Calculated properties

Formula  Space group  Case  Method  Remark  Maximum zone-center phonon frequency (no LO-TO splitting) [cm⁻¹]  experiment
Nb4Rh4Ga2BiSb  I-4  on the lattice of Nb4Co4Ga2BiSb  hybrid DFT (HSE06)  without LO-TO splitting  323  -
Cu6TaVS8  P-4m2, no. 115  -  DFT (r2SCAN)  without LO-TO splitting  455  -
stannite CZGeSe  -  -  DFT (r2SCAN)  without LO-TO splitting  264  -
NbCu2  Immm, no. 71  fixed NbNi2 cell  PET-OMat-S (machine-learned potential)  without LO-TO splitting  286  -
CdI2-type silicon(IV) sulfide  -  +3% (0001) biaxial strain, out-of-plane dimension fixed  HSE06+D3  without LO-TO splitting  561  unstrained SiS2 (bulk chain structure of edge-sharing tetrahedra, Ibam): highest zone-centre phonon = 630 cm⁻¹ (Raman)
CdTl4Sb4Te  R3m, no. 160  fixed CdTl4Sb4Se cell  DFT (r2SCAN)  without LO-TO splitting  164  -
MnVF5  C2/c, no. 15  -  r2SCAN+U  without LO-TO splitting  605  -
Ba2NiMnClF7  P21/m, no. 11  -  r2SCAN+U  has imaginary modes; without LO-TO splitting  500  -
TaWN  P31m, no. 157  -  MACE-MPA-0 (machine-learned potential)  without LO-TO splitting  446  -
NaLiAgBi  F-43m, no. 216  fixed NaLiAgSb cell  DFT (LDA)  without LO-TO splitting  285  -
Nb2AlC  R-3m, no. 166  -  PET-MAD-S 1.6 (machine-learned potential)  without LO-TO splitting  629  -
CaLa2Pt2  P4/mbm  -  DFT (PBEsol)  without LO-TO splitting  193  -
Mg4RhAg  P4/mmm, no. 123  -  MACE-MPA-0 (machine-learned potential)  without LO-TO splitting  312  -
Ba2PdSe  R-3m, no. 166  -  DFT (PBEsol)  without LO-TO splitting  120  -
KPbF2Br  Cmcm, no. 63  -  DFT (PBEsol)  without LO-TO splitting  331  -
chalcopyrite CuBSe2  I-42d  -  DFT (r2SCAN)  without LO-TO splitting  580  -
Sc6Ag4AlIn  I4/mmm  on the lattice of Sc6Cu4AlIn  DFT (r2SCAN)  without LO-TO splitting  327  -
LaPdAl  P-6m2, no. 187  -  DFT (PBEsol)  without LO-TO splitting  285  -
Ta2CrIr  P4/mmm, no. 123  (001) biaxial strain, ε = -3.6%  BLYP  without LO-TO splitting  260  -
Ta3Nb4  I4/mmm, no. 139  (001) biaxial strain, ε = -2.4%  PET-OMAD-S (machine-learned potential)  without LO-TO splitting  208  -
InGaP2  Cmmm, no. 65  at 6 GPa  DFT (r2SCAN)  without LO-TO splitting  416  InGaP2 (alloy, F-43m) at ambient pressure: highest zone-centre phonon = 372 cm⁻¹ (infrared transmission)
ScSeCl7  P1, no. 1  -  PET-MAD-S 1.6+D3(BJ) (machine-learned potential)  without LO-TO splitting  430  -
BNbO4  I-4, no. 82  -  PET-OMat-S (machine-learned potential)  without LO-TO splitting  1102  -
V2MoF8  C2/m, no. 12  -  r2SCAN+U  without LO-TO splitting  626  -